1. Hf3Zn3N in Fd-3m, Ag substituting for Zn (6-fold site), 1 in 12: r2SCAN energy of substitution 0.45 eV
2. Ho on CdSe(0001): r2SCAN interfacial energy per unit area (γ$_{int}$) -2.50 J/m^2
3. S in place of As or P at the interface of In0.5Al0.5As on InP(001), 1.43×10¹⁴ per cm²: HSE06 relative energy (P site in bulk-like InP vs. main interface site) 0.00 eV, E(P site, 4th atomic layer of InP) − E(main interface site) 0.00 eV, energy difference ΔE (P site in the 2nd InP atomic plane minus main interfacial site) 0.00 eV, relative energy (As site in bulk-like In$_{0.5}$Al$_{0.5}$As vs. main interface site) 0.06 eV
4. Sc4AlC2Sb in P-6m2: PBEsol average volume per atom 17.4 A^3/atom
5. tetragonal Y$_2$Ni$_3$PdGa$_4$ in P$\bar{4}$m2, No. 115, (100) face, outermost layer YNiPdGa$_2$, subsurface YNi$_2$Ga$_2$: r2SCAN work function 4.03 eV
6. monoclinic Ba$_3$In$_2$P$_4$ in C2/c, No. 15, antisite In on the P sublattice (In$_{P}$), site 8f at 0.12 0.33 0.03: HSE06 (remark: further charges may be stable) (4+/+) charge transition level above the VBM 0.18 eV, (4+/+) charge transition level below the CBM 1.64 eV, (+/0) charge transition level above the VBM 0.49 eV, (+/0) charge transition level below the CBM 1.33 eV, (0/−) charge transition level above the VBM 0.81 eV, (0/−) charge transition level below the CBM 1.01 eV
7. amorphous Ti59Nb28Si13 oxide: r2SCAN with HSE06's shift (remark: a learned potential made the glass) theoretical optical band gap (Tauc) 4.120 eV, optical constant n at 633 nm 2.204
8. K2CaCdBi2 in Ibam: r2SCAN+rVV10 mean Bader basin volume V$_{Bader}$ of K 25.6 Å³, mean Bader basin volume V$_{Bader}$ of Ca 16.6 Å³, mean Bader basin volume V$_{Bader}$ of Cd 27.2 Å³, mean Bader basin volume V$_{Bader}$ of Bi 61.4 Å³
9. GeIrO4 in P21/c: HSE06 net magnetization 0.00 μ_B/atom
10. hexagonal Sr$_2$CaSi$_6$ in P6/mmm, No. 191: r2SCAN imaginary part of the interband dielectric function at 0.5 eV 38, imaginary part of the interband dielectric function at 0.75 eV 48, imaginary part of the interband dielectric function at 1 eV 41, imaginary part of the interband dielectric function at 1.25 eV 15, imaginary part of the interband dielectric function at 1.5 eV 9.1, imaginary part of the interband dielectric function at 2 eV 3.5
11. VPt2 in I41/amd: PBEsol theoretical energy gap 0.00 eV
12. rhombohedral Hf$_3$Co$_8$Cu in R3m, No. 160: r2SCAN ρ 11.3 g cm⁻³
13. rhombohedral NiTe$_6$O$_{13}$ in R$\bar{3}$, No. 148: r2SCAN+U convex hull distance ΔE$_{hull}$ 7 meV/atom, ρ 6.01 g cm⁻³, formation energy per atom including spin-orbit coupling -1.153 eV per atom [measured: formation enthalpy = -2198 kJ/mol (at 298 K, by acid-solution calorimetry)]
14. hexagonal Co$_3$TiO$_8$ in P6$_3$mc, No. 186: r2SCAN+U shifted to the HSE06 gap theoretical optical absorption onset relative to E$_g$ 0.00 eV, lowest photon energy with direct absorption coefficient α$_{dir}$ ≥ 10 μm⁻¹ 2.94 eV, direct-transition absorption coefficient α(589 nm) 0.00 per μm, ideal solar cell efficiency for a 0.5 μm thick absorber with direct absorption only 11.1 %
15. LaYO$_3$ (110)/Li$_2$Te (111) interface: r2SCAN+rVV10 with HSE06 band edges band offset VBM(LaYO$_3$) − VBM(Li$_2$Te) -1.82 eV, band offset CBM(LaYO$_3$) − CBM(Li$_2$Te) 1.62 eV
16. Ta in Im-3m, Mo migration by the vacancy mechanism, bcc, on Ta's site, paired with a vacancy of Ta: r2SCAN three-dimensional migration energy 1.40 eV, highest saddle-point energy for solute jumps 1.40 eV, E$_a$ for diffusion 4.33 eV, E$_f$^vac 3.05 eV, dopant–vacancy binding energy (positive for a bound pair) 0.11 eV [measured: Ta (Im-3m): activation energy of diffusion = 3.51 eV (for Mo, tracer)]
17. trigonal Mg$_2$SiO$_4$ in P$\bar{3}$m1, No. 164, +1% biaxial strain in the (0001) plane: r2SCAN+D3(BJ)-ATM average volume per atom 10.5 A^3/atom [measured: unstrained Mg2SiO4 (Pnma): volume = 10.33 Å³/atom (298 K, diffraction)]
18. monoclinic Sc$_2$Ga$_3$Si$_2$ in C2/m, No. 12: r2SCAN mean interband ε″ (800–2500 nm) 40
19. HfTiAu in P4/nmm: r2SCAN mean Bader basin volume V$_{Bader}$ of Hf 18.4 Å³, mean Bader basin volume V$_{Bader}$ of Ti 14.9 Å³, mean Bader basin volume V$_{Bader}$ of Au 22.8 Å³
20. tetragonal MgIn$_{12}$Bi$_3$ in P4/mmm, No. 123: r2SCAN ⟨q$_{Bader}$⟩(Mg) 1.29 e, ⟨q$_{Bader}$⟩(In) -0.03 e, ⟨q$_{Bader}$⟩(Bi) -0.29 e
21. trigonal Ba$_3$P$_6$O$_6$N$_8$ in P$\bar{3}$, No. 147, O-site C (C$_{O}$): r2SCAN with HSE06 band edges (remark: further charges may be stable) no. of unpaired electrons for defect charge -2 0.00
22. trigonal Lu$_2$CI$_2$ in P$\bar{3}$m1, No. 164: r2SCAN+rVV10 exfoliation energy normalised by in-plane area 17.6 meV/Å², exfoliation energy E$_{exf}$ 43 meV/atom, monolayer ionization energy 5.09 eV
23. tetragonal InAlTe$_2$ in I4/mcm, No. 140: HSE06 + SOC carrier concentration n = p in the undoped material at 300 K 2.7e+17 cm⁻³, carrier concentration n = p in the undoped material at 600 K 4.4e+18 cm⁻³, carrier concentration n = p in the undoped material at 900 K 1.5e+19 cm⁻³
24. tetragonal Fr$_4$Ca$_3$H$_{10}$ in I4/mmm, No. 139: r2SCAN convex hull distance ΔE$_{hull}$ 7 meV/atom, ρ 4.58 g cm⁻³, formation energy per atom including spin-orbit coupling -0.447 eV per atom